| Compound | Space group | System | lab value | Theory | Remark | Result |
|---|---|---|---|---|---|---|
| rhombohedral Zr3Ag2Al7 | R-3m, #166 | - | - | r2SCAN | - | plasma frequency 2.94 eV; rms Fermi velocity 4.35 ×10⁵ m/s; resistivity times mean free path 27.0 ×10⁻¹⁶ Ω m²; lowest plasma frequency 2.75 eV; highest plasma frequency 3.03 eV; resistivity times mean free path along best axis 24.7 ×10⁻¹⁶ Ω m² |
| rhombohedral ordered Sn0.8Ge0.2Se | R-3m, #166 | - | - | optB88-vdW | - | lowest optical phonon at the zone centre (negative if imaginary) -71.53 cm⁻¹ |
| Ti6Mo2Zn | C2/m | (40-3) surface, ending in Ti6Mo2Zn over Ti6Mo2Zn | - | r2SCAN | - | work function 4.33 eV |
| orthorhombic Ba2HgS5 | Pnma, #62 | - | a = 12.19, b = 8.677, c = 8.371 Å (293 K, diffraction, on the paper's own axes) | PBE | - | lattice constant a 12.246 Å; lattice constant b 8.803 Å; lattice constant c 8.497 Å |
| Pd7Pt3Cu2 | P2/m | - | - | r2SCAN | - | electrons per atom (filled shells, Pd 4d) 9.3; band centre from the Fermi level (filled shells, Pd 4d) -2.68 eV; electrons per atom (filled shells, Pt 5d) 9.0; band centre from the Fermi level (filled shells, Pt 5d) -2.98 eV; electrons per atom (filled shells, Cu 3d) 9.8; band centre from the Fermi level (filled shells, Cu 3d) -2.06 eV |
| rhombohedral NiRhF6 | R-3, #148 | - | - | r2SCAN+U | - | shear modulus 34.0 GPa; Young's modulus 81.5 GPa; Poisson ratio 0.20; density 4.81 g/cm³; hydrostatic bulk modulus 42.0 GPa; universal anisotropy index 2.5 |
| Y2RhZn3 | Cm | - | - | r2SCAN | - | reflectance (450 nm) 53 %; reflectance (550 nm) 57 %; reflectance (633 nm) 62 %; reflectance (650 nm) 63 % |
| AgZn2InS4 | I-42m | - | - | SevenNet-0 (machine-learned potential) | - | bulk modulus 60 GPa |
| cubic ordered Hf0.5Zr0.5Tc (311) surface | Fm-3m, #225 | - | - | r2SCAN | - | surface energy 2.42 J/m² |
| monoclinic RbLiCd3O4 | Cm, #8 | - | - | r2SCAN | - | formation energy -1.38 eV per atom |
| tetragonal ordered Zn0.5Cd0.5SnSb2 | I-4, #82 | - | - | PET-MAD-S 1.6 (machine-learned potential) | - | formation energy -0.10 eV per atom |
| tetragonal Hf2WNi | P4/mmm, #123 | - | - | r2SCAN | - | unscreened plasma energy of free electrons 5.10 eV; least unscreened plasma energy over polarisations 4.38 eV; lowest plasmon 12.67 eV; plasmonic quality −ε1/ε2 at 633 nm 0.14; sunlight absorbed by an opaque piece 40 %; daylight through a 10 nm film 25 % |
| protoamphibole Mg7Si8O22F2 | - | - | - | r2SCAN shifted to the HSE06 gap | - | onset of direct absorption at 1 per μm 7.48 eV; computed onset above band gap 0.57 eV; onset of direct absorption at 10 per μm 8.61 eV; direct absorption at 589 nm 0.00 per μm; efficiency of an ideal solar cell 0.5 μm thick by direct absorption 0.0 % |
| tetragonal Cu2BeSnTe4 | I-4, #82 | - | - | HSE06 | - | computed band gap 0.76 eV |
| tetragonal Ta3VFe2 | P4/mmm, #123 | - | - | r2SCAN | - | field gradient Vzz (V) 2.79 ×10²¹ V/m²; field gradient's asymmetry (V) 0.00; quadrupole coupling size (V) 3.51 MHz; highest NQR line (V) 0.752 MHz; field gradient Vzz (Fe) -2.70 ×10²¹ V/m²; field gradient's asymmetry (Fe) 0.00 |
| orthorhombic ordered CuSn0.5Ge0.5O3 | Pmm2, #25 | -1.5% biaxial (001) strain at constant perpendicular cell length | - | rev-vdW-DF2 | - | density of states within about 0.2 eV of the Fermi level 0.479 states/eV per atom; energy relative to the unstrained cell 4.343 meV/atom; mean in-plane stress, positive in tension -3.348 GPa |
| orthorhombic Na2MnCl4 | Pbam, #55 | - | - | r2SCAN+U and HSE06 | - | strongest infrared line 158 cm-1; strongest infrared line's intensity 325 km/mol; total infrared intensity 1044 km/mol; highest polar longitudinal frequency 285 cm-1 |
| rhombohedral MgAl2Se4 | R-3m, #166 | Mg vacancy | - | r2SCAN+rVV10 with HSE06 band edges | further charges may be stable | unpaired electrons (charge +1) 1; unpaired electrons (charge -1) 1; unpaired electrons (charge -2) 0.00 |
| Zr4AlGe | I422 | - | - | PBEsol | - | formation energy -0.58 eV per atom |
| Ti5NbRu6 | Immm | neutral Ti vacancy (site 2 of 3), 24-atom cell, from the pure elements | - | PET-MAD-S 1.6 (machine-learned potential) | - | formation energy 3.26 eV |
| hexagonal SrCuSb | P6_3/mmc, #194 | - | - | r2SCAN+rVV10 | - | electrons per atom (filled shells, Cu 3d) 9.8; band centre from the valence band top (filled shells, Cu 3d) -3.43 eV; electrons per atom (filled shells, Sb 5s) 1.7; band centre from the valence band top (filled shells, Sb 5s) -10.10 eV; electrons per atom (filled shells, Sb 5p) 4.7; band centre from the valence band top (filled shells, Sb 5p) -3.10 eV |
| trigonal Nb3IBr7 | P3m1, #156 | - | - | r2SCAN+rVV10 | - | sizes of spin moments (with spin-orbit coupling, Nb) 0.18 μB |
| hexagonal YPtP | P6_3/mmc, #194 | - | - | r2SCAN | - | bulk modulus 137 GPa |
| cubic RhZn7 | Fm-3m, #225 | - | - | r2SCAN | - | formation energy -0.18 eV per atom |
| orthorhombic YSc2Ga4 | Immm, #71 | - | - | r2SCAN | - | elastic constant (C44) 59.3 GPa; elastic constant (C55) 43.8 GPa; elastic constant (C66) 69.8 GPa |
| triclinic C11H8N2OPbS | P-1, #2 | - | - | r2SCAN+rVV10 | - | electron effective mass 8.50 electron masses |
| tetragonal CaAl2Te4 | P4/nbm, #125 | - | - | r2SCAN+rVV10 | - | highest phonon frequency 373 cm-1; mean phonon frequency 152 cm-1; Debye temperature of the mean phonon frequency 292 K; widest phonon gap 108 cm-1; zero point energy 28.3 meV/atom; isochoric specific heat at 298 K 0.272 J/(g K) |
| tetragonal ThCo2P2 | P4/nmm, #129 | - | - | r2SCAN | - | bulk modulus 181 GPa |
| Pm-3m ScPt(110) on R-3 CaSnF6(01-12) | - | - | - | r2SCAN+rVV10 | - | shortest distance across 1.98 Å; interface dipole -0.332 eV |
| orthorhombic GaSeCl | Pmn2_1, #31 | - | - | r2SCAN+rVV10 | - | exfoliation energy 13.3 meV/Å²; exfoliation energy 46 meV/atom; layer ionisation energy 7.63 eV; layer electron affinity 4.23 eV; layer thickness between outermost nuclei 5.32 Å |
| Pd5Sn7 | I4mm | -4.5% uniaxial strain along [100], other dimensions held | - | PBEsol | - | lowest optical phonon at the zone centre (negative if imaginary) 57.29 cm⁻¹ |
| Cr3Si-type Nb3Rh | - | - | - | r2SCAN | - | resistivity rise at 300 K 0.36 % per K; resistivity at 77 K 4.8 μΩ cm; resistivity of 8nm wire along best of three axes at 300 K 45 μΩ cm; current weighted mean free path at 300 K 5.0 nm; Drude lifetime at 300 K 10 fs; electronic thermal conductivity by Wiedemann Franz at 300 K 23 W/(m K) |